Calculated properties

With DFT-PBEsol, we obtain for BaAuIn3 (space group I4mm) a near-Fermi-level density of states (DOS, window half-width ≈ 0.2 eV) of 0.399 states/eV per atom, an isotropic shear modulus μ (Hill approximation) of 22.14 GPa, a Hill Young's modulus EH of 58.33 GPa, a c11 of 84.33 GPa, a c12 of 20.76 GPa and a c13 of 49.70 GPa.
With DFT-r2SCAN, we obtain for Nb21S8 (space group No. 87) a root-mean-square displacement of Nb along one axis at 0 K of 0.035 Å and a root-mean-square displacement of S along one axis at 0 K of 0.044 Å.
With HSE06 + spin-orbit coupling, we obtain for holes in Si5O25P6 (space group No. 148) (remark: The holes are so heavy that they may hop rather than move in bands, which the calculation assumes) a maximum PF/τ at 300 K of 8.5 ×10¹⁰ W/(m K² s), a maximum PF/τ at 600 K of 9.2 ×10¹⁰ W/(m K² s) and a maximum PF/τ at 900 K of 9.0 ×10¹⁰ W/(m K² s).
With DFT-HSE06, we obtain for KInTe2O6 (space group No. 62) an average volume per atom of 16.8 A^3/atom. Experimentally, KInTe2O6 (Pnma) has a volume of 16.01 Å³/atom (298 K, diffraction).
With DFT-r2SCAN, we obtain for AgCu3Ca2As4 (space group No. 115) an elastic stiffness constant C11 of 111 GPa, an elastic stiffness constant C12 of 71.3 GPa, an elastic stiffness constant C13 of 65.0 GPa, an elastic stiffness constant C33 of 134 GPa, an elastic stiffness constant C44 of 35.4 GPa and an elastic stiffness constant C66 of 24.8 GPa.
With HSE06+BSE, we obtain for LuBiK2F8 (space group P4/mmm) (remark: doubtful) an EB of the lowest-lying direct exciton of 2.133 eV, a photon energy of the first optically allowed exciton resonance of 4.916 eV and a refractive index at 589 nm including excitonic effects of 1.685.
Calculations on AuAgScCa (space group No. 99) with DFT-r2SCAN yield a Fermi-level density of states of 0.70 per eV per atom.
With a dielectric-dependent hybrid + spin-orbit coupling, we obtain for the junction between β-Ga1.25Al0.75O3 and β-Ga2O3, pseudomorphic on β-Al0.5Ga1.5O3(010) a conduction band offset ΔEc (positive if lower in β-Ga1.25Al0.75O3) of -0.786 eV, a calculated energy gap of β-Ga1.25Al0.75O3 of 5.912 eV and a calculated energy gap of β-Ga2O3 of 5.159 eV.
With r2SCAN shifted to the HSE06 gap, we obtain for Nb3SiP6O24 (space group No. 146) a refractive index extrapolated to infinite wavelength of 1.96, an ε∞ of 3.84, a n(589 nm) of 1.57, an optical anisotropy Δn in the long-wavelength limit of 0.232, a refractive-index anisotropy at 589 nm of 0.319 and a photon energy at which the direct absorption coefficient reaches 1 μm⁻¹ of 1.19 eV.
Calculations on In2CdSc3La3Mg3 (space group No. 44) with DFT-r2SCAN yield an average volume per atom of 26.7 A^3/atom.
With r2SCAN+U, we obtain for Fe3O4 (space group No. 74) an average volume per atom of 10.9 A^3/atom. Measurements on Fe3O4 (Fd-3m) find a volume of 10.57 Å³/atom (diffraction).
Calculations on Ti3Ge (space group No. 221) with DFT-r2SCAN yield an elastic shear modulus of 59 GPa and a modulus of elasticity of 153 GPa.
Calculations on chalconatronite (Na2Cu(CO3)2·3H2O) with DFT-HSE06 yield a calculated energy gap of 3.95 eV.
Calculations on CaSb3O13P3 (space group No. 11) with DFT-r2SCAN yield an electric field gradient Vzz at Ca of -5.97 ×10²¹ V/m², a (Vxx − Vyy)/Vzz at the Ca site of 0.02, a magnitude of the Ca quadrupole coupling constant of 5.89 MHz and a frequency of the uppermost Ca NQR line of 1.26 MHz.
Calculations on BiOsBa2O6 (space group No. 148) (+1.5% [1-100] uniaxial strain) with B3LYP (remark: not the ground state) yield a net magnetization of 0.30 μB/atom.
Calculations on M'-TaLuO4 (space group No. 13) with DFT-r2SCAN yield a Lu 5d electron count per atom (filled states) of 1.1, a centroid of the occupied Lu 5d PDOS (E_VBM = 0) of -2.91 eV, a Lu 4f electron count per atom (filled states) of 14, a centroid of the occupied Lu 4f PDOS (E_VBM = 0) of -1.56 eV, a Ta 5d electron count per atom (filled states) of 2.3 and a centroid of the occupied Ta 5d PDOS (E_VBM = 0) of -3.57 eV.
With r2SCAN + spin-orbit coupling, we obtain for holes in Mo2WS6 (space group No. 156) (remark: The undoped crystal's own electrons and holes change the coefficient by 10 μV/K or more up to 10¹⁸ per cm³ at 900 K, and the second set's often at heavier doping and lower temperature too. Those values hang on the gap, and on giving electrons and holes the same relaxation time. r2SCAN usually makes a gap too narrow. HSE06 gives these bands a gap of 1.45 eV) a Seebeck coefficient (1e+18 cm⁻³ doping, 600 K) of 547 μV/K, a Seebeck coefficient (1e+19 cm⁻³ doping, 600 K) of 350 μV/K, a Seebeck coefficient (1e+20 cm⁻³ doping, 600 K) of 167 μV/K and a Seebeck coefficient (1e+21 cm⁻³ doping, 600 K) of 55 μV/K.
With DFT-r2SCAN, we obtain for SnGa4Rh5 (space group No. 123) a Fermi-level density of states of 0.30 per eV per atom.
Calculations on Sn2Nb3Ti3 (space group No. 155) with DFT-r2SCAN yield a saturation magnetization of 0.14 T and a degree of spin polarisation at the Fermi energy of 9 %.
With a photodiode's simulation (drift-diffusion, with HSE06's gap and AMSET on r2SCAN's bands), we obtain for AlSiCN (space group No. 29) (wavelength: 405, thickness: 400, diameter: 20, bias: 0.8, gap: HSE06, bands: semilocal) (remark: for evenly absorbed light, since the calculation absorbs none) a photodetector bandwidth of 43.76 GHz and a saturation current density J_sat of 17748.2 A/cm².
With r2SCAN+rVV10 with HSE06 band edges, we obtain for Pnma Ir2Si(010) on R-3m LaSb5O12(10-14) (remark: this method failed a lab check: a barrier's change between two metals on one substrate) an n-type Schottky barrier of 1.67 eV and a p-type Schottky barrier of 3.04 eV.
Calculations on Na2O (space group No. 62) with LAK yield a strong optical absorption onset E_onset at 10 μm⁻¹ of 3.565 eV, a power reflection coefficient at 589 nm of 7.420 %, a n(589 nm) of 1.749, an imaginary refractive index (589 nm) of 0.000, a n(193 nm) of 1.777 and an imaginary refractive index (193 nm) of 0.527.
With DFT-r2SCAN, we obtain for Nb3CuN (space group Cmcm) an elastic stiffness constant C11 of 295 GPa, an elastic stiffness constant C12 of 222 GPa, an elastic stiffness constant C13 of 170 GPa, an elastic stiffness constant C22 of 308 GPa, an elastic stiffness constant C23 of 129 GPa and an elastic stiffness constant C33 of 359 GPa.
With HISS+SOC, we obtain for Hg2Cd3S4Te (space group No. 44) (+3% (100) biaxial strain) a calculated minimum vertical band gap of 0.651 eV, an E_strained − E_unstrained of 14.07 meV/atom and a mean biaxial stress (tension positive) of 2.849 GPa.